Computed values

We ran r2SCAN on FeInZr2AsO5 [P21/c] and found that its atomic volume is 14.4 A^3/atom.
When Mo₃P [Pm3̄n] is calculated with TM, the atomic volume is 14.2 A^3/atom. Experimentally, Mo3P (I-42m) has a volume of 14.46 Å³/atom (173 K, diffraction).
When ZrRuSn [P4/nmm] is calculated with r2SCAN, the atomic volume is 20.4 A^3/atom.
When Ba₂VI₆ [P2₁/c] is calculated with r2SCAN+U+rVV10, the atomic volume is 39.3 A^3/atom.
We ran SevenNet-l3i5 (machine-learned potential) on Ag4NiPtSe4 [Cm] and found that its atomic volume is 21.5 A^3/atom.
When Pb₇O₄(BO₃)Br₃ [C2/c] is calculated with BLYP (remark: it relaxed far from the starting structure), the atomic volume is 25.6 A^3/atom. In experiments on Pb7O4(BO3)Br3 (C2/c), the volume is 21.17 Å³/atom (293 K, diffraction).
When GaSiTe [C2/m] is calculated with SCAN+rVV10, the atomic volume is 26.4 A^3/atom.
We ran r2SCAN+rVV10 on Sc4GeTe4 [C2/m] and found that its atomic volume is 26.5 A^3/atom.